{"compound": "Cu2AlGaSe4", "space_group": "I-4", "method": "GGA-PBEsol", "average linear thermal expansion coefficient at 300 K [×10⁻⁶ K⁻¹]": 7.179, "average Grüneisen parameter at 300 K": 0.852, "molar heat capacity at constant pressure and 300 K [J/(mol K)]": 187.20, "entropy S at T = 298.15 K [J/(mol K)]": 279.04}
{"compound": "beta-PbF2", "method": "PET-OMAD-S (machine-learned potential)", "average linear thermal expansion coefficient at 300 K [×10⁻⁶ K⁻¹]": 34.59, "average Grüneisen parameter at 300 K": 3.127, "molar heat capacity at constant pressure and 300 K [J/(mol K)]": 78.09, "entropy S at T = 298.15 K [J/(mol K)]": 114.48, "experimental value": "linear thermal expansion coefficient 29 10⁻⁶/K (cubic, single crystal), Grüneisen parameter 2.08 (fluorite, thermal expansion data), heat capacity 17.75 cal/(mol K) (β, 298 K), standard entropy 27.35 cal/(mol K) (β, 298 K)"}
{"compound": "BeZn3Se4", "space_group": "P-43m", "method": "LDA", "average linear thermal expansion coefficient at 300 K [×10⁻⁶ K⁻¹]": 6.829, "average Grüneisen parameter at 300 K": 0.823, "molar heat capacity at constant pressure and 300 K [J/(mol K)]": 182.40, "entropy S at T = 298.15 K [J/(mol K)]": 254.56}
{"compound": "CsCl-type CsI", "space_group": "Pm-3m", "method": "LDA", "average linear thermal expansion coefficient at 300 K [×10⁻⁶ K⁻¹]": 38.67, "average Grüneisen parameter at 300 K": 2.055, "molar heat capacity at constant pressure and 300 K [J/(mol K)]": 53.10, "entropy S at T = 298.15 K [J/(mol K)]": 117.42, "experimental value": "linear thermal expansion coefficient 48.3 10⁻⁶/K, Grüneisen parameter 2.01, heat capacity 52.2 J/(mol K), standard entropy 123.1 J/(mol K) (298 K)"}
{"compound": "NaI", "space_group": "Fm-3m", "method": "GGA-PBEsol", "average linear thermal expansion coefficient at 300 K [×10⁻⁶ K⁻¹]": 41.08, "average Grüneisen parameter at 300 K": 1.721, "molar heat capacity at constant pressure and 300 K [J/(mol K)]": 52.06, "entropy S at T = 298.15 K [J/(mol K)]": 97.42, "experimental value": "linear thermal expansion coefficient 44.7 10⁻⁶/K (300 K), Grüneisen parameter 1.71 (high-temperature limit, thermal expansion data), heat capacity 12.48 cal/(mol K) (298 K), standard entropy 98.5 J/(mol K) (298 K)"}
{"compound": "In3BN4", "space_group": "P-43m", "method": "PET-OMAD-S (machine-learned potential)", "average linear thermal expansion coefficient at 300 K [×10⁻⁶ K⁻¹]": 4.619, "average Grüneisen parameter at 300 K": 0.988, "molar heat capacity at constant pressure and 300 K [J/(mol K)]": 143.52, "entropy S at T = 298.15 K [J/(mol K)]": 144.56}
{"compound": "Na3Li", "space_group": "Fm-3m", "method": "GGA-PBEsol", "remark": "doubtful", "average linear thermal expansion coefficient at 300 K [×10⁻⁶ K⁻¹]": 56.67, "average Grüneisen parameter at 300 K": 1.195, "molar heat capacity at constant pressure and 300 K [J/(mol K)]": 104.44, "entropy S at T = 298.15 K [J/(mol K)]": 175.68}
{"compound": "NiRu2Ga3", "space_group": "P-3m1", "method": "GGA-PBEsol", "average linear thermal expansion coefficient at 300 K [×10⁻⁶ K⁻¹]": 10.32, "average Grüneisen parameter at 300 K": 2.154, "molar heat capacity at constant pressure and 300 K [J/(mol K)]": 144.24, "entropy S at T = 298.15 K [J/(mol K)]": 188.40}
{"compound": "Hf", "space_group": "Fm-3m", "method": "PET-OMAD-S (machine-learned potential)", "average linear thermal expansion coefficient at 300 K [×10⁻⁶ K⁻¹]": 2.297, "average Grüneisen parameter at 300 K": 0.401, "molar heat capacity at constant pressure and 300 K [J/(mol K)]": 24.67, "entropy S at T = 298.15 K [J/(mol K)]": 51.15, "experimental value": "Hf (P63/mmc): linear thermal expansion coefficient 6 10⁻⁶/K (97.0 wt% Hf), Grüneisen parameter 0.98, standard entropy 43.6 J/(mol K) (298 K); Hf (hcp, P63/mmc): heat capacity 25.73 J/(mol K) (293 K)"}
{"compound": "α-Ta", "system": "at 16 GPa", "method": "PET-OMAD-S (machine-learned potential)", "average linear thermal expansion coefficient at 300 K [×10⁻⁶ K⁻¹]": 6.926, "average Grüneisen parameter at 300 K": 1.990, "molar heat capacity at constant pressure and 300 K [J/(mol K)]": 24.42, "entropy S at T = 298.15 K [J/(mol K)]": 39.54, "experimental value": "Ta (Im-3m) at ambient pressure: Grüneisen parameter 1.75 (from cV/beta extrapolated to 0 K), standard entropy 41.5 J/(mol K) (298 K); Ta (bcc, Im-3m) at ambient pressure: linear thermal expansion coefficient 6.5 10⁻⁶/K (293 K), heat capacity 25.36 J/(mol K)"}
{"compound": "B1 CaO", "system": "at 4 GPa", "method": "GGA-PBEsol", "average linear thermal expansion coefficient at 300 K [×10⁻⁶ K⁻¹]": 9.837, "average Grüneisen parameter at 300 K": 1.496, "molar heat capacity at constant pressure and 300 K [J/(mol K)]": 42.06, "entropy S at T = 298.15 K [J/(mol K)]": 38.20, "experimental value": "CaO (Fm-3m) at ambient pressure: Grüneisen parameter 1.31, heat capacity 42.2 J/(mol K) (291 K); CaO (cubic, Fm-3m) at ambient pressure: linear thermal expansion coefficient 13.8 10⁻⁶/K (293 to 1273 K), standard entropy 9.5 cal/(mol K)"}
{"compound": "Zn4SeS3", "space_group": "P-43m", "method": "GGA-PBEsol", "average linear thermal expansion coefficient at 300 K [×10⁻⁶ K⁻¹]": 6.826, "average Grüneisen parameter at 300 K": 0.814, "molar heat capacity at constant pressure and 300 K [J/(mol K)]": 183.36, "entropy S at T = 298.15 K [J/(mol K)]": 248.48}
{"compound": "Zn4Se3O", "space_group": "P-43m", "method": "PET-OMAD-S (machine-learned potential)", "average linear thermal expansion coefficient at 300 K [×10⁻⁶ K⁻¹]": 6.931, "average Grüneisen parameter at 300 K": 0.810, "molar heat capacity at constant pressure and 300 K [J/(mol K)]": 185.52, "entropy S at T = 298.15 K [J/(mol K)]": 265.60}
{"compound": "B4P3N", "space_group": "Cm", "method": "GGA-PBEsol", "average linear thermal expansion coefficient at 300 K [×10⁻⁶ K⁻¹]": 4.505, "average Grüneisen parameter at 300 K": 1.103, "molar heat capacity at constant pressure and 300 K [J/(mol K)]": 114.16, "entropy S at T = 298.15 K [J/(mol K)]": 76.480}
{"compound": "face-centered cubic Rh", "method": "GGA-PBEsol", "average linear thermal expansion coefficient at 300 K [×10⁻⁶ K⁻¹]": 7.691, "average Grüneisen parameter at 300 K": 2.293, "molar heat capacity at constant pressure and 300 K [J/(mol K)]": 24.68, "entropy S at T = 298.15 K [J/(mol K)]": 30.67, "experimental value": "linear thermal expansion coefficient 8.3 10⁻⁶/K (mean coefficient), Grüneisen parameter 2.3 (close-packed), heat capacity 24.7 J/(mol K) (273 to 373 K), standard entropy 31.8 J/(mol K) (fcc, 298 K)"}
{"compound": "rock-salt LiCl", "system": "at 5 GPa", "method": "PET-OMAD-S (machine-learned potential)", "average linear thermal expansion coefficient at 300 K [×10⁻⁶ K⁻¹]": 21.86, "average Grüneisen parameter at 300 K": 1.484, "molar heat capacity at constant pressure and 300 K [J/(mol K)]": 45.68, "entropy S at T = 298.15 K [J/(mol K)]": 50.36, "experimental value": "LiCl (Fm-3m) at ambient pressure: heat capacity 48.03 J/(mol K) (298.15 K), standard entropy 59.3 J/(mol K) (powder, 298.15 K, low-temperature calorimetry); LiCl (NaCl structure, Fm-3m) at ambient pressure: Grüneisen parameter 1.69 (298 K, thermal expansion data); LiCl (cubic, Fm-3m) at ambient pressure: linear thermal expansion coefficient 44.76 10⁻⁶/K (X-ray lattice constants)"}
{"compound": "rock-salt SnSe", "method": "LDA", "average linear thermal expansion coefficient at 300 K [×10⁻⁶ K⁻¹]": 18.19, "average Grüneisen parameter at 300 K": 2.070, "molar heat capacity at constant pressure and 300 K [J/(mol K)]": 50.60, "entropy S at T = 298.15 K [J/(mol K)]": 91.98, "experimental value": "SnSe (Pnma): heat capacity 51.76 J/(mol K) (298.15 K, differential scanning calorimetry), standard entropy 86.2 J/(mol K) (298 K)"}
{"compound": "SrCaGa8", "space_group": "Cmmm", "method": "GGA-PBEsol", "average linear thermal expansion coefficient at 300 K [×10⁻⁶ K⁻¹]": 19.07, "average Grüneisen parameter at 300 K": 1.672, "molar heat capacity at constant pressure and 300 K [J/(mol K)]": 248.6, "entropy S at T = 298.15 K [J/(mol K)]": 390.1}
{"compound": "MgO", "space_group": "Fm-3m", "system": "at 3 GPa", "method": "PET-OMAD-S (machine-learned potential)", "average linear thermal expansion coefficient at 300 K [×10⁻⁶ K⁻¹]": 8.942, "average Grüneisen parameter at 300 K": 1.394, "molar heat capacity at constant pressure and 300 K [J/(mol K)]": 37.20, "entropy S at T = 298.15 K [J/(mol K)]": 26.76, "experimental value": "MgO (Fm-3m) at ambient pressure: linear thermal expansion coefficient 11.2 10⁻⁶/K (powder, 300 K, X-ray diffraction); MgO (NaCl structure, Fm-3m) at ambient pressure: Grüneisen parameter 1.54 (thermodynamic); MgO (periclase, Fm-3m) at ambient pressure: heat capacity 8.94 cal/(mol K) (298 K), standard entropy 26.94 J/(mol K) (298 K)"}
{"compound": "La4As3P", "space_group": "Pm-3m", "method": "GGA-PBEsol", "average linear thermal expansion coefficient at 300 K [×10⁻⁶ K⁻¹]": 9.615, "average Grüneisen parameter at 300 K": 1.484, "molar heat capacity at constant pressure and 300 K [J/(mol K)]": 194.48, "entropy S at T = 298.15 K [J/(mol K)]": 299.52}
{"compound": "zinc-blende ZnSe", "space_group": "F-43m", "system": "at 3 GPa", "method": "GGA-PBEsol", "average linear thermal expansion coefficient at 300 K [×10⁻⁶ K⁻¹]": 4.636, "average Grüneisen parameter at 300 K": 0.606, "molar heat capacity at constant pressure and 300 K [J/(mol K)]": 47.06, "entropy S at T = 298.15 K [J/(mol K)]": 71.10, "experimental value": "ZnSe (F-43m) at ambient pressure: Grüneisen parameter 0.75 (high-temperature value, thermal expansion), heat capacity 48 J/(mol K) (polycrystal, 298 K), standard entropy 16.8 cal/(mol K) (298 K); ZnSe (zincblende, F-43m) at ambient pressure: linear thermal expansion coefficient 7.7 10⁻⁶/K (300 K)"}
{"compound": "rock-salt PbTe", "space_group": "Fm-3m", "method": "PET-OMAD-S (machine-learned potential)", "average linear thermal expansion coefficient at 300 K [×10⁻⁶ K⁻¹]": 25.31, "average Grüneisen parameter at 300 K": 2.518, "molar heat capacity at constant pressure and 300 K [J/(mol K)]": 52.22, "entropy S at T = 298.15 K [J/(mol K)]": 110.98, "experimental value": "linear thermal expansion coefficient 19.8 10⁻⁶/K (cubic, 300 K), Grüneisen parameter 2 (approximate value), heat capacity 50.5 J/(mol K) (298 K), standard entropy 110 J/(mol K) (altaite, 298.15 K)"}
{"compound": "Ba3Sr", "space_group": "Fm-3m", "method": "PET-OMAD-S (machine-learned potential)", "average linear thermal expansion coefficient at 300 K [×10⁻⁶ K⁻¹]": 8.559, "average Grüneisen parameter at 300 K": 0.316, "molar heat capacity at constant pressure and 300 K [J/(mol K)]": 99.40, "entropy S at T = 298.15 K [J/(mol K)]": 251.84}
{"compound": "Zn4S3O", "space_group": "P-43m", "method": "GGA-PBEsol", "average linear thermal expansion coefficient at 300 K [×10⁻⁶ K⁻¹]": 6.562, "average Grüneisen parameter at 300 K": 0.833, "molar heat capacity at constant pressure and 300 K [J/(mol K)]": 177.60, "entropy S at T = 298.15 K [J/(mol K)]": 224.24}